{"formula": "TiTaMo2", "sg": "F-43m", "xc": "PET-OMat-S (machine-learned potential)", "cell volume per atom [Å^3/atom]": 16}
{"formula": "Cu2In", "sg": "I4/mmm, no. 139", "xc": "DFT-PBEsol", "remark": "doubtful", "ΔE relative to Fd-3m [meV per atom]": 63.95}
{"formula": "TiBiSe2(11-20)", "sg": "P-6m2, no. 187", "case": "film 3.5 angstroms in thickness", "xc": "DFT-PBEsol", "work function φ [eV]": 4.9}
{"formula": "KBe2B3O7", "sg": "C2/c, no. 15", "case": "temp. 600 K", "xc": "DFT-r2SCAN", "third-order anharmonic force in classically sampled thermal configurations as a percent of the harmonic force": 18}
{"formula": "tantalum(III) nitride (TaN)", "sg": "P63mc, no. 186", "xc": "DFT-PBEsol", "cell volume per atom [Å^3/atom]": 13, "measured": "TaN (P6/mmm): volume 11.28 Å³/atom (diffraction)"}
{"formula": "Mg2Sn3O8", "sg": "P63mc, no. 186", "case": "temp. 300 K", "xc": "DFT-r2SCAN", "median mean free path of heat-carrying phonons [nm]": 110, "median phonon group velocity (heat-carrying modes) [km/s]": 3.4, "median lifetime of heat-carrying phonons [ps]": 27}
{"formula": "ruthenium dinitride (RuN2)", "sg": "Pnnm, no. 58", "case": "at 6 GPa", "xc": "DFT-PBEsol", "lattice constant a [Å]": 4.045, "lattice parameter b [Å]": 4.833, "lattice parameter c [Å]": 2.651, "crystallographic density Dx [g/cm^3]": 8.273, "average nearest-neighbor distance ⟨dNN⟩ [Å]": 1.570, "shortest Ru–neighbor distance in the first coordination shell [Å]": 2.029, "measured": "RuN2 (Pnnm): a = 4.073, b = 4.888, c = 2.707 Å (on the paper's own axes)"}
{"formula": "Ca2ZnRhO6", "sg": "C2/m, no. 12", "xc": "r²SCAN shifted to the HSE06 gap", "theoretical absorption threshold measured from the band-gap energy [eV]": 0.10, "direct absorption onset at α = 10 μm⁻¹ [eV]": 1.46, "589 nm absorption coefficient due to k-conserving transitions [per μm]": 51, "ideal solar cell efficiency for a 0.5 μm thick absorber with direct absorption only [%]": 30.1}
{"formula": "W0.5Mo0.5", "sg": "Im-3m, no. 229", "case": "configurationally random alloy", "xc": "DFT-r2SCAN", "mixing energy [meV per atom]": 0.1, "symmetric Margules parameter W [eV per shared site]": 0.000, "crystallographic density Dx [g/cm^3]": 14.73, "deviation from Vegard's law, (V − V_Vegard)/V_Vegard [%]": 0.0}
{"formula": "Mg3Mn3Se4Te2", "sg": "P3m1", "xc": "DFT-HSE06", "remark": "not the ground state; without LO-TO splitting", "highest-frequency Γ mode without LO–TO splitting [1/cm]": 308}
{"formula": "PrNpO2I2", "sg": "P4mm, no. 99", "xc": "r²SCAN+rVV10", "m* of holes parallel to the (001) plane [m0]": 17}
{"formula": "C14H8S2", "sg": "P21/c", "xc": "HSE06+D3(BJ)", "theoretical bandgap energy [eV]": 3.4, "measured": "optical gap 3.25 eV (powder, absorption edge in diffuse reflectance)"}
{"formula": "indium(II) sulfide (InS)", "sg": "Pnnm, no. 58", "case": "Te at the In position, with 6.25% tellurium", "xc": "DFT-HSE06", "theoretical largest eigenvalue gap in the neighborhood of the Fermi level [eV]": 1.535, "theoretical occupied-unoccupied gap [eV]": 0.000, "measured": "undoped InS (orthorhombic, Pnnm): band gap 1.9 eV"}
{"formula": "Cu2Ni3Ge2(10-11)", "sg": "R-3m, no. 166", "case": "film 10.1 angstroms in thickness", "xc": "HSE12s", "remark": "doubtful: it includes the strain energy of another functional's geometry", "specific surface energy [J m-2]": 2.0}
{"formula": "F-43m CuBr(110) on Pnma LaRhO3(100), fit 2", "xc": "r²SCAN+rVV10", "work of interfacial separation [J m-2]": 1.33, "minimum atom–atom distance between film and substrate [Å]": 1.84, "interface dipole [eV]": -0.821}
{"formula": "B19 TiPt", "sg": "Pmma", "xc": "optB86b-vdW", "spin magnetic moment of Ti [μB]": 0.00}
{"formula": "AlCrSbO6", "sg": "P42nm, no. 102", "xc": "r²SCAN+U", "largest phonon frequency in the Brillouin zone [1/cm]": 815, "phonon band center [1/cm]": 439, "equivalent Debye temperature for the first phonon frequency moment [K]": 841, "width of the largest phonon bandgap [1/cm]": 0, "E_ZPE [meV per atom]": 81.6, "cv at 298 K [kJ/(kg K)]": 0.522}
{"formula": "Os4GaSi3(001)", "sg": "P4/mmm, no. 123", "xc": "DFT-PBEsol", "work function φ [eV]": 4.3}
{"formula": "La12Ni5Al", "sg": "Immm", "xc": "DFT-r2SCAN", "Vzz(Al) [×10²¹ V/m²]": 0.53, "asymmetry parameter of the electric field gradient at Al": 0.57, "magnitude of CQ(Al) [MHz]": 1.90, "highest Al NQR frequency [MHz]": 0.539}
{"formula": "Ag6SiO4(SO4)", "sg": "I41/amd", "xc": "HSE06 + spin-orbit coupling", "S (undoped, 600 K) [μV/K]": -317, "S (undoped, 900 K) [μV/K]": -274}
{"formula": "Fe4NiIr2", "sg": "C2/c, no. 15", "xc": "DFT-r2SCAN", "electronic density of states N(EF) with SO coupling [per eV per atom]": 0.79, "cohesive energy with SOC [eV/atom]": 5.13}
{"formula": "KMgIrCl6", "sg": "P312, no. 149", "case": "same cell size and shape as RbMgIrCl6", "xc": "LDA+SOC", "electron effective mass m* [m0]": 5.35}
{"formula": "YCoB2", "sg": "Pnma", "case": "at 300 K", "xc": "DFT-r2SCAN", "frequency below which phonons contribute 50% of κL [1/cm]": 107, "frequency below which phonons contribute 90% of κL [1/cm]": 160}
{"formula": "MgHgSn2As4", "sg": "I-4", "case": "holes", "xc": "HSE06 + spin-orbit coupling", "peak relaxation-time-normalized power factor at 300 K [×10¹⁰ W/(m K² s)]": 8.1, "peak relaxation-time-normalized power factor at 600 K [×10¹⁰ W/(m K² s)]": 28, "peak relaxation-time-normalized power factor at 900 K [×10¹⁰ W/(m K² s)]": 52}
{"formula": "In2Ga2AlN5", "sg": "R3m, no. 160", "xc": "PET-OMat-S (machine-learned potential)", "frequency of the lowest Γ-point optical mode (negative values denote imaginary frequencies) [1/cm]": 62.20}
{"formula": "Sc6TeO12", "sg": "R-3, no. 148", "case": "antisite Te on the Sc sublattice", "xc": "r²SCAN with HSE06 band edges", "remark": "further charges may be stable", "0–0 transition energy for electron capture starting from charge state +3 [eV]": 3.13, "relaxation energy for electron capture in charge state +3 [eV]": 1.34, "mean phonon energy Eph for capture of an electron by the +3 charge state [meV]": 70, "lower bound to the Huang-Rhys S factor for electron capture at a centre in charge state +3": 19.3, "emission peak energy for radiative electron capture in charge state +3 [eV]": 1.79}
{"formula": "BaCoTeO6", "sg": "P312", "case": "gap: own, wavelength: 589, thickness: 500", "xc": "r²SCAN+U+rVV10", "theoretical optical absorption edge minus bandgap [eV]": 0.04, "theoretical Kane energy at the minimum direct band gap [eV]": 0.07, "refractive index at a wavelength of 589 nm": 2.60, "optical anisotropy Δn (589 nm)": 0.545}
{"formula": "Y6Mg5Au", "sg": "Cmmm, no. 65", "xc": "DFT-r2SCAN", "theoretical bandgap energy [eV]": 0.0}
{"formula": "InGa3Al4N2As6", "sg": "Cm, no. 8", "case": "same cell size and shape as InGa3Al4N2P6", "xc": "DFT-PBEsol", "electronic DOS in a window of about ±0.4 eV centered on the Fermi energy [states/eV per atom]": 0.082}
{"formula": "molybdenum(V) fluoride (MoF5)", "sg": "Pbcm, no. 57", "xc": "r²SCAN+U+rVV10", "average Bader volume of Mo [Å3]": 9.2, "average Bader volume of F [Å3]": 14.9}
{"formula": "KScW2O8", "sg": "P-3m1", "xc": "G0W0@r²SCAN, before the exciton", "theoretical G₀W₀ quasiparticle gap (excitonic effects neglected) [eV]": 7.01}
{"formula": "Tm2MgGe2(100)", "sg": "P4/mbm, no. 127", "xc": "DFT-r2SCAN", "work function φ [eV]": 3.9}